DFT results

formula; space group; case; method; result; experiment
SrPtF6; R-3; temperature: 300; Boltzmann equation in PET-MAD, on a structure that the potential relaxed and DFT didn't; "average phonon thermal conductivity at room temperature from Boltzmann transport with an ML potential 1.92 W/mK; phonon thermal conductivity in the direction of highest conductivity at room temperature from Boltzmann transport calculations with an ML potential 2.46 W/mK; smallest eigenvalue of κ_lat (ML potential, phonon BTE, T = 300 K) 1.64 W/mK; max-to-min anisotropy ratio of the phonon thermal conductivity at room temperature from BTE calculations with a machine-learned force field 1.50; orientation-averaged phonon thermal conductivity at room temperature excluding phonon-isotope scattering (BTE with MLIP force constants) 1.92 W/mK; average phonon broadening relative to mode frequency at room temperature from the BTE with a machine-learning force field 3.3 %"; -
TaSeCl; #186; temperature: 300; Boltzmann equation in PET-OMAD, on a structure that the potential relaxed and DFT didn't; "average phonon thermal conductivity at room temperature from Boltzmann transport with an ML potential 35.13 W/mK; orientation-averaged phonon thermal conductivity at room temperature excluding phonon-isotope scattering (BTE with MLIP force constants) 36.90 W/mK; average phonon broadening relative to mode frequency at room temperature from the BTE with a machine-learning force field 0.4 %; κC/(κP + κC) at room temperature (phonon BTE, ML potential) 0.0 %; four-phonon scattering fraction for heat-carrying phonons at room temperature (BTE, MLIP) 4 %; MFP below which phonons contribute 50% of κ_lat at room temperature (ML potential, BTE) 134.9 nm"; -
TiGeO4; #109; temperature: 300; Boltzmann equation in PET-MAD, on a structure that the potential relaxed and DFT didn't; "average phonon thermal conductivity at room temperature from Boltzmann transport with an ML potential 8.65 W/mK; phonon thermal conductivity in the direction of highest conductivity at room temperature from Boltzmann transport calculations with an ML potential 9.90 W/mK; smallest eigenvalue of κ_lat (ML potential, phonon BTE, T = 300 K) 8.02 W/mK; max-to-min anisotropy ratio of the phonon thermal conductivity at room temperature from BTE calculations with a machine-learned force field 1.23; orientation-averaged phonon thermal conductivity at room temperature excluding phonon-isotope scattering (BTE with MLIP force constants) 8.72 W/mK; average phonon broadening relative to mode frequency at room temperature from the BTE with a machine-learning force field 3.2 %"; -
LaWN3; #161; temperature: 300, grain: 50; Boltzmann equation in PET-MAD, on a structure that the potential relaxed and DFT didn't; "average phonon thermal conductivity at room temperature from Boltzmann transport with an ML potential 9.25 W/mK; phonon thermal conductivity in the direction of highest conductivity at room temperature from Boltzmann transport calculations with an ML potential 9.71 W/mK; smallest eigenvalue of κ_lat (ML potential, phonon BTE, T = 300 K) 8.33 W/mK; max-to-min anisotropy ratio of the phonon thermal conductivity at room temperature from BTE calculations with a machine-learned force field 1.17; orientation-averaged phonon thermal conductivity at room temperature excluding phonon-isotope scattering (BTE with MLIP force constants) 9.27 W/mK; average phonon broadening relative to mode frequency at room temperature from the BTE with a machine-learning force field 1.8 %"; -
CaZn2P2; P-3m1; temperature: 300, grain: 50; Boltzmann equation in PET-MAD (on a structure that the potential relaxed and DFT didn't); "average phonon thermal conductivity at room temperature from Boltzmann transport with an ML potential 6.40 W/mK; phonon thermal conductivity in the direction of highest conductivity at room temperature from Boltzmann transport calculations with an ML potential 7.00 W/mK; smallest eigenvalue of κ_lat (ML potential, phonon BTE, T = 300 K) 5.20 W/mK; max-to-min anisotropy ratio of the phonon thermal conductivity at room temperature from BTE calculations with a machine-learned force field 1.34; orientation-averaged phonon thermal conductivity at room temperature excluding phonon-isotope scattering (BTE with MLIP force constants) 6.70 W/mK; average phonon broadening relative to mode frequency at room temperature from the BTE with a machine-learning force field 2.2 %"; thermal conductivity = 3.3 W/(m K) (295 K, experimental lattice thermal conductivity)
Ga3AsS3; #25; temperature: 300; Boltzmann equation in PET-MAD, on a structure that the potential relaxed and DFT didn't; "average phonon thermal conductivity at room temperature from Boltzmann transport with an ML potential 13.67 W/mK; phonon thermal conductivity in the direction of highest conductivity at room temperature from Boltzmann transport calculations with an ML potential 19.30 W/mK; smallest eigenvalue of κ_lat (ML potential, phonon BTE, T = 300 K) 10.73 W/mK; max-to-min anisotropy ratio of the phonon thermal conductivity at room temperature from BTE calculations with a machine-learned force field 1.80; orientation-averaged phonon thermal conductivity at room temperature excluding phonon-isotope scattering (BTE with MLIP force constants) 13.91 W/mK; average phonon broadening relative to mode frequency at room temperature from the BTE with a machine-learning force field 0.9 %"; -
Tl2Cu2TiS4; #132; temperature: 300; Boltzmann equation in PET-MAD, on a structure that the potential relaxed and DFT didn't; "average phonon thermal conductivity at room temperature from Boltzmann transport with an ML potential 0.65 W/mK; phonon thermal conductivity in the direction of highest conductivity at room temperature from Boltzmann transport calculations with an ML potential 0.87 W/mK; smallest eigenvalue of κ_lat (ML potential, phonon BTE, T = 300 K) 0.20 W/mK; max-to-min anisotropy ratio of the phonon thermal conductivity at room temperature from BTE calculations with a machine-learned force field 4.43; orientation-averaged phonon thermal conductivity at room temperature excluding phonon-isotope scattering (BTE with MLIP force constants) 0.65 W/mK; average phonon broadening relative to mode frequency at room temperature from the BTE with a machine-learning force field 6.0 %"; -
CuGaGe2P4; #82; temperature: 300; Boltzmann equation in PET-MAD, on a structure that the potential relaxed and DFT didn't; "average phonon thermal conductivity at room temperature from Boltzmann transport with an ML potential 33.66 W/mK; phonon thermal conductivity in the direction of highest conductivity at room temperature from Boltzmann transport calculations with an ML potential 33.73 W/mK; smallest eigenvalue of κ_lat (ML potential, phonon BTE, T = 300 K) 33.51 W/mK; max-to-min anisotropy ratio of the phonon thermal conductivity at room temperature from BTE calculations with a machine-learned force field 1.01; orientation-averaged phonon thermal conductivity at room temperature excluding phonon-isotope scattering (BTE with MLIP force constants) 35.51 W/mK; average phonon broadening relative to mode frequency at room temperature from the BTE with a machine-learning force field 0.9 %"; -
Ce2SbON; #67; temperature: 300; Boltzmann equation in PET-OMat, on a structure that the potential relaxed and DFT didn't; "average phonon thermal conductivity at room temperature from Boltzmann transport with an ML potential 4.74 W/mK; phonon thermal conductivity in the direction of highest conductivity at room temperature from Boltzmann transport calculations with an ML potential 7.09 W/mK; smallest eigenvalue of κ_lat (ML potential, phonon BTE, T = 300 K) 1.50 W/mK; max-to-min anisotropy ratio of the phonon thermal conductivity at room temperature from BTE calculations with a machine-learned force field 4.71; orientation-averaged phonon thermal conductivity at room temperature excluding phonon-isotope scattering (BTE with MLIP force constants) 4.77 W/mK; average phonon broadening relative to mode frequency at room temperature from the BTE with a machine-learning force field 1.8 %"; -
ScAlF6; #148; temperature: 300; Boltzmann equation in PET-MAD (on a structure that the potential relaxed and DFT didn't); "average phonon thermal conductivity at room temperature from Boltzmann transport with an ML potential 5.20 W/mK; phonon thermal conductivity in the direction of highest conductivity at room temperature from Boltzmann transport calculations with an ML potential 6.20 W/mK; smallest eigenvalue of κ_lat (ML potential, phonon BTE, T = 300 K) 4.70 W/mK; max-to-min anisotropy ratio of the phonon thermal conductivity at room temperature from BTE calculations with a machine-learned force field 1.31; orientation-averaged phonon thermal conductivity at room temperature excluding phonon-isotope scattering (BTE with MLIP force constants) 5.20 W/mK; average phonon broadening relative to mode frequency at room temperature from the BTE with a machine-learning force field 2.4 %"; -
NaSbTeO6; #149; temperature: 300; Boltzmann equation in PET-MAD, on a structure that the potential relaxed and DFT didn't; "average phonon thermal conductivity at room temperature from Boltzmann transport with an ML potential 10.77 W/mK; phonon thermal conductivity in the direction of highest conductivity at room temperature from Boltzmann transport calculations with an ML potential 15.23 W/mK; smallest eigenvalue of κ_lat (ML potential, phonon BTE, T = 300 K) 1.87 W/mK; max-to-min anisotropy ratio of the phonon thermal conductivity at room temperature from BTE calculations with a machine-learned force field 8.15; orientation-averaged phonon thermal conductivity at room temperature excluding phonon-isotope scattering (BTE with MLIP force constants) 10.95 W/mK; average phonon broadening relative to mode frequency at room temperature from the BTE with a machine-learning force field 1.5 %"; -
K2GeTeO6; #146; temperature: 300; Boltzmann equation in PET-MAD, on a structure that the potential relaxed and DFT didn't; "average phonon thermal conductivity at room temperature from Boltzmann transport with an ML potential 5.32 W/mK; phonon thermal conductivity in the direction of highest conductivity at room temperature from Boltzmann transport calculations with an ML potential 6.66 W/mK; smallest eigenvalue of κ_lat (ML potential, phonon BTE, T = 300 K) 2.65 W/mK; max-to-min anisotropy ratio of the phonon thermal conductivity at room temperature from BTE calculations with a machine-learned force field 2.51; orientation-averaged phonon thermal conductivity at room temperature excluding phonon-isotope scattering (BTE with MLIP force constants) 5.38 W/mK; average phonon broadening relative to mode frequency at room temperature from the BTE with a machine-learning force field 1.9 %"; -
RuPo2; #60; temperature: 300; Boltzmann equation in PET-MAD, on a structure that the potential relaxed and DFT didn't; "average phonon thermal conductivity at room temperature from Boltzmann transport with an ML potential 6.78 W/mK; phonon thermal conductivity in the direction of highest conductivity at room temperature from Boltzmann transport calculations with an ML potential 7.46 W/mK; smallest eigenvalue of κ_lat (ML potential, phonon BTE, T = 300 K) 5.95 W/mK; max-to-min anisotropy ratio of the phonon thermal conductivity at room temperature from BTE calculations with a machine-learned force field 1.25; orientation-averaged phonon thermal conductivity at room temperature excluding phonon-isotope scattering (BTE with MLIP force constants) 6.81 W/mK; average phonon broadening relative to mode frequency at room temperature from the BTE with a machine-learning force field 0.5 %"; -
K4CdAs2; R-3m; temperature: 300; Boltzmann equation in PET-MAD, on a structure that the potential relaxed and DFT didn't; "average phonon thermal conductivity at room temperature from Boltzmann transport with an ML potential 1.09 W/mK; phonon thermal conductivity in the direction of highest conductivity at room temperature from Boltzmann transport calculations with an ML potential 1.11 W/mK; smallest eigenvalue of κ_lat (ML potential, phonon BTE, T = 300 K) 1.04 W/mK; max-to-min anisotropy ratio of the phonon thermal conductivity at room temperature from BTE calculations with a machine-learned force field 1.07; orientation-averaged phonon thermal conductivity at room temperature excluding phonon-isotope scattering (BTE with MLIP force constants) 1.09 W/mK; average phonon broadening relative to mode frequency at room temperature from the BTE with a machine-learning force field 4.1 %"; -
CuAl2SiP3Se; #31; temperature: 300; Boltzmann equation in PET-MAD, on a structure that the potential relaxed and DFT didn't; "average phonon thermal conductivity at room temperature from Boltzmann transport with an ML potential 11.12 W/mK; phonon thermal conductivity in the direction of highest conductivity at room temperature from Boltzmann transport calculations with an ML potential 11.99 W/mK; smallest eigenvalue of κ_lat (ML potential, phonon BTE, T = 300 K) 10.62 W/mK; max-to-min anisotropy ratio of the phonon thermal conductivity at room temperature from BTE calculations with a machine-learned force field 1.13; orientation-averaged phonon thermal conductivity at room temperature excluding phonon-isotope scattering (BTE with MLIP force constants) 11.27 W/mK; average phonon broadening relative to mode frequency at room temperature from the BTE with a machine-learning force field 1.1 %"; -
Na2SiO3; #36; temperature: 300; Boltzmann equation in PET-MAD (on a structure that the potential relaxed and DFT didn't); "average phonon thermal conductivity at room temperature from Boltzmann transport with an ML potential 5.30 W/mK; phonon thermal conductivity in the direction of highest conductivity at room temperature from Boltzmann transport calculations with an ML potential 7.20 W/mK; smallest eigenvalue of κ_lat (ML potential, phonon BTE, T = 300 K) 3.90 W/mK; max-to-min anisotropy ratio of the phonon thermal conductivity at room temperature from BTE calculations with a machine-learned force field 1.84; orientation-averaged phonon thermal conductivity at room temperature excluding phonon-isotope scattering (BTE with MLIP force constants) 5.30 W/mK; average phonon broadening relative to mode frequency at room temperature from the BTE with a machine-learning force field 2.9 %"; -
Y2O2Te; I4/mmm; temperature: 300; Boltzmann equation in PET-MAD, on a structure that the potential relaxed and DFT didn't; "average phonon thermal conductivity at room temperature from Boltzmann transport with an ML potential 10.73 W/mK; phonon thermal conductivity in the direction of highest conductivity at room temperature from Boltzmann transport calculations with an ML potential 13.58 W/mK; smallest eigenvalue of κ_lat (ML potential, phonon BTE, T = 300 K) 5.04 W/mK; max-to-min anisotropy ratio of the phonon thermal conductivity at room temperature from BTE calculations with a machine-learned force field 2.70; orientation-averaged phonon thermal conductivity at room temperature excluding phonon-isotope scattering (BTE with MLIP force constants) 10.93 W/mK; average phonon broadening relative to mode frequency at room temperature from the BTE with a machine-learning force field 1.3 %"; -
LiThBiO; #129; temperature: 300; Boltzmann equation in PET-MAD, on a structure that the potential relaxed and DFT didn't; "average phonon thermal conductivity at room temperature from Boltzmann transport with an ML potential 5.19 W/mK; phonon thermal conductivity in the direction of highest conductivity at room temperature from Boltzmann transport calculations with an ML potential 6.63 W/mK; smallest eigenvalue of κ_lat (ML potential, phonon BTE, T = 300 K) 2.30 W/mK; max-to-min anisotropy ratio of the phonon thermal conductivity at room temperature from BTE calculations with a machine-learned force field 2.89; orientation-averaged phonon thermal conductivity at room temperature excluding phonon-isotope scattering (BTE with MLIP force constants) 5.29 W/mK; average phonon broadening relative to mode frequency at room temperature from the BTE with a machine-learning force field 1.5 %"; -
Be2TiO4; #43; temperature: 300; Boltzmann equation in PET-MAD, on a structure that the potential relaxed and DFT didn't; "average phonon thermal conductivity at room temperature from Boltzmann transport with an ML potential 15.37 W/mK; phonon thermal conductivity in the direction of highest conductivity at room temperature from Boltzmann transport calculations with an ML potential 16.49 W/mK; smallest eigenvalue of κ_lat (ML potential, phonon BTE, T = 300 K) 13.94 W/mK; max-to-min anisotropy ratio of the phonon thermal conductivity at room temperature from BTE calculations with a machine-learned force field 1.18; orientation-averaged phonon thermal conductivity at room temperature excluding phonon-isotope scattering (BTE with MLIP force constants) 15.50 W/mK; average phonon broadening relative to mode frequency at room temperature from the BTE with a machine-learning force field 1.0 %"; -
NaBi2InO6; #146; temperature: 300; Boltzmann equation in PET-MAD, on a structure that the potential relaxed and DFT didn't; "average phonon thermal conductivity at room temperature from Boltzmann transport with an ML potential 3.11 W/mK; phonon thermal conductivity in the direction of highest conductivity at room temperature from Boltzmann transport calculations with an ML potential 3.30 W/mK; smallest eigenvalue of κ_lat (ML potential, phonon BTE, T = 300 K) 2.72 W/mK; max-to-min anisotropy ratio of the phonon thermal conductivity at room temperature from BTE calculations with a machine-learned force field 1.21; orientation-averaged phonon thermal conductivity at room temperature excluding phonon-isotope scattering (BTE with MLIP force constants) 3.11 W/mK; average phonon broadening relative to mode frequency at room temperature from the BTE with a machine-learning force field 3.6 %"; -
arsenopyrite FeAsS; -; temperature: 300; Boltzmann equation in PET-MAD, on a structure that the potential relaxed and DFT didn't; "average phonon thermal conductivity at room temperature from Boltzmann transport with an ML potential 28.98 W/mK; phonon thermal conductivity in the direction of highest conductivity at room temperature from Boltzmann transport calculations with an ML potential 30.65 W/mK; smallest eigenvalue of κ_lat (ML potential, phonon BTE, T = 300 K) 26.39 W/mK; max-to-min anisotropy ratio of the phonon thermal conductivity at room temperature from BTE calculations with a machine-learned force field 1.16; orientation-averaged phonon thermal conductivity at room temperature excluding phonon-isotope scattering (BTE with MLIP force constants) 29.31 W/mK; average phonon broadening relative to mode frequency at room temperature from the BTE with a machine-learning force field 0.3 %"; -
rhombohedral CaUO4; -; temperature: 300; Boltzmann equation in PET-OMat, on a structure that the potential relaxed and DFT didn't; "average phonon thermal conductivity at room temperature from Boltzmann transport with an ML potential 7.25 W/mK; phonon thermal conductivity in the direction of highest conductivity at room temperature from Boltzmann transport calculations with an ML potential 8.17 W/mK; smallest eigenvalue of κ_lat (ML potential, phonon BTE, T = 300 K) 5.40 W/mK; max-to-min anisotropy ratio of the phonon thermal conductivity at room temperature from BTE calculations with a machine-learned force field 1.52; orientation-averaged phonon thermal conductivity at room temperature excluding phonon-isotope scattering (BTE with MLIP force constants) 7.27 W/mK; average phonon broadening relative to mode frequency at room temperature from the BTE with a machine-learning force field 2.4 %"; -
GaAl2N3; #156; temperature: 300; Boltzmann equation in PET-MAD (on a structure that the potential relaxed and DFT didn't); "average phonon thermal conductivity at room temperature from Boltzmann transport with an ML potential 113.5 W/mK; phonon thermal conductivity in the direction of highest conductivity at room temperature from Boltzmann transport calculations with an ML potential 142.6 W/mK; smallest eigenvalue of κ_lat (ML potential, phonon BTE, T = 300 K) 55.3 W/mK; max-to-min anisotropy ratio of the phonon thermal conductivity at room temperature from BTE calculations with a machine-learned force field 2.58; orientation-averaged phonon thermal conductivity at room temperature excluding phonon-isotope scattering (BTE with MLIP force constants) 120.8 W/mK; average phonon broadening relative to mode frequency at room temperature from the BTE with a machine-learning force field 0.2 %"; -
beta-PtO2; Pnnm; temperature: 300; Boltzmann equation in PET-MAD, on a structure that the potential relaxed and DFT didn't; "average phonon thermal conductivity at room temperature from Boltzmann transport with an ML potential 54.10 W/mK; phonon thermal conductivity in the direction of highest conductivity at room temperature from Boltzmann transport calculations with an ML potential 76.73 W/mK; smallest eigenvalue of κ_lat (ML potential, phonon BTE, T = 300 K) 42.48 W/mK; max-to-min anisotropy ratio of the phonon thermal conductivity at room temperature from BTE calculations with a machine-learned force field 1.81; orientation-averaged phonon thermal conductivity at room temperature excluding phonon-isotope scattering (BTE with MLIP force constants) 54.94 W/mK; average phonon broadening relative to mode frequency at room temperature from the BTE with a machine-learning force field 0.5 %"; -